Computed values

With r2SCAN meta-GGA, we obtain for Hf3Ru4Zn [P4/mmm] a density of states at the Fermi level of 0.41 per eV per atom.

Calculations on Mg3ZnTe4 [P-43m] (start: r²SCAN) with GW (G0W0 from r2SCAN) yield a theoretical energy band gap of 3.5 eV.

Calculations on valence-band holes in K2Zr(IO3)6 [R-3] with HSE06 with spin–orbit coupling yield a Seebeck coefficient (1e+18 cm⁻³ doping, 900 K) of 760 uV/K, a Seebeck coefficient (1e+19 cm⁻³ doping, 900 K) of 561 uV/K, a Seebeck coefficient (1e+20 cm⁻³ doping, 900 K) of 363 uV/K and a Seebeck coefficient (1e+21 cm⁻³ doping, 900 K) of 164 uV/K.

With HSE06 hybrid DFT, we obtain for GaB4As3PSb [P1] a longest B–X distance (X = first-shell neighbor) of 2.281 Å.

Calculations on M'-YTaO4 with RPBE yield a formation enthalpy of -3.1 eV/atom. In experiments on it, the formation enthalpy is -2067 kJ/mol, or -3.571 eV/atom (M' monoclinic, powder, 298 K, oxide melt solution calorimetry with literature oxide enthalpies).

With revPBE+D3, we obtain for Dy2S3 [Pnma] (remark: 4f levels left out) a theoretical energy band gap of 0.7 eV. Experiment gives it a band gap of 1.77 eV (orthorhombic).

With r2SCAN meta-GGA, we obtain for Y2Cu2Al [Immm] an imaginary part of the interband dielectric function at 0.5 eV of 66, an imaginary part of the interband dielectric function at 0.75 eV of 46, an imaginary part of the interband dielectric function at 1 eV of 41, an imaginary part of the interband dielectric function at 1.25 eV of 35, an imaginary part of the interband dielectric function at 1.5 eV of 26 and an imaginary part of the interband dielectric function at 2 eV of 12.

With r2SCAN meta-GGA, we obtain for HfPdPtGa [F-43m] a theoretical electronic band gap Eg with SOC included of 0.00 eV.

Calculations on SrRhP [P2_1/c] with r2SCAN+rVV10 yield a K0 of 71 GPa.

With HSE06 with spin–orbit coupling, we obtain for conduction-band electrons in RbAl(NH2)4 [P4/n] a Seebeck coefficient (1e+18 cm⁻³ doping, 300 K) of -384 uV/K, a Seebeck coefficient (1e+19 cm⁻³ doping, 300 K) of -195 uV/K and a Seebeck coefficient (1e+20 cm⁻³ doping, 300 K) of -59 uV/K.

Calculations on SrMgInAl2 [Imm2] with r2SCAN meta-GGA yield a K0 of 49 GPa.

Calculations on Zr2NbRu3 [Cmmm] with r2SCAN meta-GGA yield an imaginary part of the interband dielectric function at 3 eV of 25 and an imaginary part of the interband dielectric function at 5 eV of 15.